Simulation summary

Formula; Symmetry; System; Functional; Remark; Result; experiment
Rb3Tl3Cr2Se6; P-62m; -; DFT-PBE; -; volume 35.8 Å³ per atom; -
CrB-type CaSi; Cmcm; -; PBEsol with the coupling to phonons; -; electronic specific heat coefficient γ 2.62 mJ/(mol K²); -
NaSbSeTe; R3m; (11-20) slab, thickness t = 8.4 Å; HSE06@PBE; -; calculated Eg (direct) 1.667 eV; -
rock-salt YS; Fm-3m; -; DFT-PBE; -; "mean density of states in a window of roughly ±0.2 eV centred on EF 0.465 states/eV per atom; mean Fermi speed 8.564 10⁵ m/s; Hill shear modulus 43.61 GPa; isotropic Young's modulus in the Voigt–Reuss–Hill (VRH) scheme 113.4 GPa; C11 228.8 GPa; C12 27.52 GPa"; shear modulus = 48.88 GPa (NaCl type, polycrystal), Young's modulus = 125.5 GPa (single crystal, isotropic average of ultrasonic single-crystal elastic constants), C11 = 250 GPa, C12 = 20 GPa
NaCoTiO4; P-6; -; DFT-HSE06; -; calculated direct band gap 3.44 eV; -
HfVWC2; R3m; -; DFT-PBEsol; -; bulk resistivity at room temperature 20.2 micro-ohm cm; -
NaLi3Cl4; Pm-3m; -; PBE0; -; "calculated direct band gap 7.98 eV; crystallographic density Dx 2.10 g/cm³; E_hull (compound itself excluded from the hull) 47 meV/atom"; -
NaY3SiS7; P63; -; r²SCAN with independent particles and HSE06's gap, where absorption reaches 1 per μm; by direct transitions alone, 0.44 eV above the indirect gap; optical absorption edge taken at α = 1 μm⁻¹ 3.61 eV; -
Al; Fm-3m; -0.5% biaxial strain in the (110) plane; MEAM (force field); -; "energy difference ΔE with respect to the unstrained lattice 0.311 meV/atom; avg. in-plane stress (+ = tension) -0.605 GPa"; -
ZnBiSbTe4; -; freestanding sheet; DFT-HSE06; -; calculated bandgap 0.76 eV; -
K4Sb2S7; Fmm2; -; r²SCAN+rVV10; -; "crystallographic density Dx 2.72 g/cm³; E_hull (compound itself excluded from the hull) 90 meV/atom; atomisation energy per atom 3.21 eV/atom"; -
Rb2ZnS2; Ibam; -; DFT-HSE06; -; calculated direct band gap 3.77 eV; -
InGaN2; R3m; +2.4% uniaxial strain along [0001]; DFT-PBEsol; -; "energy difference ΔE with respect to the unstrained lattice 6.453 meV/atom; applied uniaxial stress (σ > 0 for tension) 6.598 GPa"; -
Cs2CdGeTe4; I-42m; -; DFT-r2SCAN; -; bulk modulus 17 GPa; -
cubic Cs3AlF6; -; -; DFT-r2SCAN; -; formation energy from the elements -3.41 eV/atom; -
ScAlN2; P4/mmm; (100)-plane biaxial strain: +2.4%, cell clamped out of plane; revPBE; -; "energy difference ΔE with respect to the unstrained lattice 18.56 meV/atom; avg. in-plane stress (+ = tension) 11.48 GPa"; -